Calculated properties

Within r2SCAN+D3(BJ)-ATM, In2Ti2O7 in C2/m is found to have a cell volume per atom of 13.6 Å^3/atom.
rhombohedral LuAlH$_6$ in R$\bar{3}$m (external pressure of 6 GPa) was studied in MACE-MPA-0+D3(BJ) (machine-learned potential), where its cell volume per atom equals 7.2 Å^3/atom.
orthorhombic Mg$_2$InN in Pmmn was studied in hybrid DFT (HSE06), where its cell volume per atom equals 16.7 Å^3/atom.
tetragonal LuTiSi in P4/nmm was studied in DFT (r2SCAN), where its cell volume per atom equals 19.4 Å^3/atom.
Within DFT (PBEsol), orthorhombic Nb$_5$B$_6$ in Cmmm is found to have a cell volume per atom of 10.6 Å^3/atom.
orthorhombic Ga$_2$NSb in Pmc2$_1$ (external pressure of 4 GPa) was studied in hybrid DFT (HSE06), where its cell volume per atom equals 17.9 Å^3/atom.
Within r2SCAN+rVV10, Na3MnSn3Se8 in R-3m is found to have a cell volume per atom of 24.8 Å^3/atom.
trigonal Au$_2$In$_2$Sb in P3m1 (external pressure of 3 GPa) was studied in DFT (r2SCAN), where its cell volume per atom equals 23.5 Å^3/atom.
Rb3Na3MgI8 in R-3m was studied in r2SCAN+rVV10, where its cell volume per atom equals 41.1 Å^3/atom.
Within DFT (r2SCAN), tetragonal Be$_3$SiAs$_2$Te$_2$ in P$\bar{4}$m2 is found to have a cell volume per atom of 20.6 Å^3/atom.
monoclinic C$_7$H$_{12}$O$_6$ in P2$_1$ was studied in r2SCAN+rVV10, where its cell volume per atom equals 7.8 Å^3/atom.
Within MACE-MPA-0 (machine-learned potential), LaCuSe3 in R-3c is found to have a cell volume per atom of 22.4 Å^3/atom.
monoclinic Sr$_2$Cu$_2$BiSb in C2/m was studied in HSEsol, where its cell volume per atom equals 26.1 Å^3/atom.
tetragonal Pd$_6$CuBi in P4/mmm was studied in DFT (r2SCAN), where its cell volume per atom equals 15.7 Å^3/atom.
Within DFT (r2SCAN), a random substitutional alloy of Cu$_2$ZnSn$_{0.375}$Ge$_{0.625}$S$_4$ in I$\bar{4}$ is found to have a cell volume per atom of 19.0 Å^3/atom.
Within r2SCAN+D3(BJ), hexagonal NbW$_3$Se$_6$Te$_2$ in P$\bar{6}$m2 is found to have a cell volume per atom of 21.9 Å^3/atom.
monoclinic LiLa$_2$TcO$_6$ in P2$_1$/c was studied in DFT (r2SCAN), where its cell volume per atom equals 12.4 Å^3/atom.
tetragonal TiMoWAl in P4mm was studied in PET-OMat-S (machine-learned potential), where its cell volume per atom equals 15.9 Å^3/atom.
Within DFT (PBEsol), Si3Ge3N8 in Cc is found to have a cell volume per atom of 11.4 Å^3/atom.
monoclinic Ba$_8$Pd$_2$PtIn in P2/m was studied in DFT (r2SCAN), where its cell volume per atom equals 48.2 Å^3/atom.
orthorhombic FeSb$_2$ in Pnnm was studied in r2SCAN+rVV10, where its cell volume per atom equals 20.7 Å^3/atom. In experiments on it, the volume is 20.32 Å³/atom (diffraction).
Within DFT (r2SCAN), monoclinic HfZrNb$_4$N$_2$ in P2$_1$/m (superlattice, 2/2 stacking) is found to have a cell volume per atom of 15.2 Å^3/atom.
TiTcRhGe in F-43m was studied in DFT (r2SCAN), where its cell volume per atom equals 14.0 Å^3/atom.
hexagonal CaSn$_2$ in P6$_3$/mmc was studied in r2SCAN+rVV10, where its cell volume per atom equals 31.4 Å^3/atom.